Task: estimate the HSE06+D3 result for W2MoSe6 (P-6m2) (-0.75% biaxial strain in the (0001) plane).
Answer: theoretical smallest direct gap 1.885 eV, energy relative to the unstrained cell 1.871 meV/atom and mean in-plane stress, positive in tension -1.846 GPa

Task: estimate the HISS result for CaCdAl<sub>8</sub>O<sub>14</sub> (calcium cadmium aluminum oxide) (C2, No. 5) (+1.5% uniaxial strain along [010]).
Answer: theoretical smallest direct gap 6.094 eV

Task: estimate the r²SCAN+D3(BJ) result for AlBPSb (P3m1, No. 156) (+2% biaxial strain in the (0001) plane).
Answer: theoretical smallest direct gap 1.176 eV

Task: estimate the LDA result for MgZnO<sub>2</sub> (magnesium zinc oxide) (P-6m2, No. 187) (at 2 GPa).
Answer: theoretical smallest direct gap 2.026 eV
Measurements on MgZnO2 (alloy, P63mc) find a band gap of 4.5 eV (film).

Task: estimate the vdW-DF-cx result for RhAsTe (P2<sub>1</sub>3, No. 198).
Answer: theoretical smallest direct gap 0.903 eV

Q: What does PBEsol+SOC give for GeS<sub>2</sub> (P3<sub>1</sub>21, No. 152)?
A: The theoretical smallest direct gap is 1.958 eV.

Task: estimate the HSE06 result for Cs<sub>2</sub>LiRhF<sub>6</sub> (cesium lithium rhodium fluoride) (P-3m1, No. 164) (-2% uniaxial strain along [11-20]).
Answer: theoretical smallest direct gap 4.801 eV

Q: What does GW (G0W0@HSE06) give for chalcopyrite Ga2PAs (I-42d)?
A: The theoretical smallest direct gap is 2.249 eV.
Measurements on GaP0.5As0.5 (alloy, F-43m) find a smallest direct gap of 2.04 eV (polycrystal, 1e+17 carriers per cm³, 300 K, electroreflectance).